We ran r2SCAN on the (110) CaCu4Al8 surface (I4/mmm, tetragonal) (outermost layer half a plane of CaCu2, subsurface 2 Al) and found that its displacement of surface calcium atoms away from the middle of the slab is 0.04 Å and its displacement of surface copper atoms away from the middle of the slab is -0.32 Å.
When Sr2ZnHfS5 (Cmc2_1, orthorhombic) is calculated with r2SCAN, the CBM effective mass is 0.54 m0.
We ran r2SCAN+rVV10 on an OsAl2(110)/GaAs(111)B junction and found that its work of separation per unit area is 1.91 J/m2, its shortest interfacial contact distance is 2.57 Å and its interfacial dipole energy is -0.651 eV.
We ran r2SCAN on Sc3Hf3Hg2PbB8N (P31m, trigonal) and found that its energy relative to competing phases is 73 meV atom⁻¹, its cohesive energy per atom is 5.88 eV per atom and its D(EF) is 0.24 per eV per atom.
We ran r2SCAN on FeRuSi2 (P2_1, monoclinic) and found that its largest atom-resolved magnetic moment is 2.03 μ_B, its μ_0M_s is 0.00 T, its absolute DOS spin polarization at EF is 0.00 % and its energetic preference for ferromagnetism over the lowest-lying alternative ordering is -7 meV per magnetic atom.
When AgGaSe2 (P-4m2) is calculated with MS0, the volume per atom is 24.8 Å³ per atom. In experiments on AgGaSe2 (I-42d), the volume is 24.42 Å³/atom (diffraction).
We ran r2SCAN on Rb3V5O14 (P31m) (at 300 K) and found that its κL is 1.0 W m-1 K-1, its lattice contribution to thermal conductivity in the isotopically pure limit is 1.0 W m-1 K-1, its phonon thermal diffusivity Dph is 0.52 mm²/s and its CV per unit volume is 1.97 MJ/(m³ K).
When InAlF6 (R-3, rhombohedral) is calculated with r2SCAN, the bulk-to-shear modulus ratio is 0.78, the longitudinal elastic wave velocity (vl) is 4.36 km/s, the transverse wave speed cT is 3.00 km/s, the Debye sound velocity vD is 3.26 km/s, the characteristic Debye temperature Θ is 419 K and the lower limit of lattice thermal conductivity is 1.1 W m-1 K-1.
We ran r2SCAN+U+rVV10 on NiMn2O8 (P-3, trigonal) (calculated at 300 K) and found that its median mean free path Λ of thermal energy carriers is 19 nm, its median group velocity vg of the heat carriers is 2.6 km/s and its median τph (heat carriers) is 6.4 ps.
We ran r2SCAN shifted to the HSE06 gap on Sr2ScPaO6 (P2_1/c, monoclinic) and found that its 589 nm refractive index for polarization 21° off the c-axis is 1.95, its refractive index along the b axis at 589 nm is 1.96 and its refractive index for 589 nm light polarised at an angle of 14° to the a-axis is 1.97.
We ran r2SCAN on La2Pd4GaSb3 (P-4m2, tetragonal) and found that its ħω_p is 4.22 eV, its √⟨v_F²⟩ is 5.92 ×10⁵ m/s, its product of resistivity and mean free path is 17.3 ×10⁻¹⁶ Ω m², its minimum unscreened plasma frequency is 3.37 eV, its plasma frequency along the direction where it is highest is 4.59 eV and its resistivity × MFP along the best axis is 14.6 ×10⁻¹⁶ Ω m².
We ran r2SCAN on VIr3Ga2 (P4/mmm, tetragonal) and found that its electric field gradient Vzz at V is 0.86 ×10²¹ V/m², its V quadrupolar asymmetry parameter ηQ is 0.11, its magnitude of CQ(V) is 1.08 MHz, its position of the highest-frequency peak in the vanadium NQR spectrum is 0.230 MHz, its electric field gradient Vzz at Ga is -2.24 ×10²¹ V/m² and its Ga quadrupolar asymmetry parameter ηQ is 0.04.
When neutral hydrogen at an interstitial site (H_i) in ZrTiSnS6 (P3m1, trigonal) (36-atom supercell) is calculated with B3PW91 (remark: doubtful), the M_tot per cell is 0.500 μ_B and the highest spin moment of any atom is 0.092 μ_B.
When ZrGe2Si3N8 (Cc, monoclinic) is calculated with DD-r2SCANH, the calculated minimum direct band gap is 5.158 eV.
When In3GaAsSb3 (Pm, monoclinic) is calculated with SCAN0, the calculated minimum direct band gap is 0.598 eV.
When TaNb3Te8 (P-6m2, hexagonal) is calculated with r2SCAN+rVV10, the m(Ta) is -0.44 μ_B.
When LaBi2RuO8 (Cmmm) is calculated with r2SCAN, the ħω_p is 2.42 eV, the √⟨v_F²⟩ is 3.54 ×10⁵ m/s, the product of resistivity and mean free path is 32.5 ×10⁻¹⁶ Ω m², the minimum unscreened plasma frequency is 1.89 eV, the plasma frequency along the direction where it is highest is 3.21 eV and the resistivity × MFP along the best axis is 21.3 ×10⁻¹⁶ Ω m².
When V3GaO8 (Cm, monoclinic) (uniaxial [010] strain of -3.6%, laterally clamped) is calculated with PBEsol, the lowest Γ-point phonon frequency excluding acoustic modes (imaginary reported as negative) is 136.3 cm⁻¹.
When a Pd(100)/ThSiO4(110) junction, lattice match 2 is calculated with r2SCAN+rVV10 (remark: this method failed a lab check: work of separation), the work of separation per unit area is 1.21 J/m2.
We ran SOGGA on Ta2Pd (I4/mcm, tetragonal) and found that its near-Fermi-level density of states (DOS, window half-width ≈ 0.2 eV) is 0.941 states/eV per atom.
When LiMn2(PO4)2 (P21) is calculated with HSE06, the maximum magnitude of the atomic-sphere moment μ(Mn) is 4.14 μ_B.
We ran r2SCAN on the (10-10) surface of K2GeF6 (P-3m1) (ending in K over F) and found that its displacement of surface potassium atoms away from the middle of the slab is -0.22 Å.
When Cr2Pd3Pt5 (Pm) (no spin) is calculated with r2SCAN, the volume per atom is 14.4 Å³ per atom.
When Sc4Zn2In5 (P2/m, monoclinic) is calculated with r2SCAN, the 3d-projected local density of states at the Fermi level per eV per scandium atom is 1.11, the 3d-projected local density of states at the Fermi level per eV per zinc atom is 0.022, the 5s-projected local density of states at the Fermi level per eV per indium atom is 0.033 and the 5p-projected local density of states at the Fermi level per eV per indium atom is 0.30.
When CsKTeO3 (P-3m1, trigonal) is calculated with r2SCAN, the 5p orbital population per Cs atom (occupied states) is 5.9, the barycentre of the filled part of the Cs 5p band referenced to the valence band edge Ev is -6.74 eV, the 3p orbital population per K atom (occupied states) is 6.0, the barycentre of the filled part of the K 3p band referenced to the valence band edge Ev is -11.61 eV, the 5s orbital population per Te atom (occupied states) is 1.2 and the barycentre of the filled part of the Te 5s band referenced to the valence band edge Ev is -7.92 eV.
We ran r2SCAN on Ni8P2S (C2/m) and found that its width of the hyperbolic frequency range is 0.00 eV and its mean interband ε″ (800–2500 nm) is 42.
We ran r2SCAN with HSE06 band edges on molybdenum incorporated on the arsenic sublattice (Mo_As) in Zn3(AsO4)2 (P2_1/c, monoclinic) and found that its no. of unpaired electrons for defect charge +1 is 0.00, its no. of unpaired electrons for defect charge 0 is 1 and its no. of unpaired electrons for defect charge -1 is 0.00.
When O on F's site in Mg2(SeO3)F2 (Pnma) is calculated with r2SCAN with HSE06 band edges, the no. of unpaired electrons for defect charge +1 is 0.00, the no. of unpaired electrons for defect charge 0 is 1 and the no. of unpaired electrons for defect charge -1 is 0.00.
When Cl on O's site in ScTaO4 (Pnc2) (site 4c at 0.19 0.21 0.29, in the growth that favours it most) is calculated with r2SCAN with HSE06 band edges (remark: further charges may be stable), the E_form at the VBM (q = +1) is -2.02 eV and the E_form at the VBM (q = 0) is 2.58 eV.
We ran r2SCAN+U on Cr8O21 (P1, triclinic) and found that its magnetic moment per atom is 0.00 Bohr magnetons per atom.
When SrPd2Ga5 (Immm, orthorhombic) is calculated with r2SCAN, the reflectivity (450 nm) is 64 %, the reflectivity (550 nm) is 69 %, the reflectivity (633 nm) is 68 % and the reflectivity (650 nm) is 68 %.
When Ca2PdZn3 (R-3m, rhombohedral) is calculated with r2SCAN, the bulk resistivity times mean free path along the axis where the product is largest is 11.8 ×10⁻¹⁶ Ω m².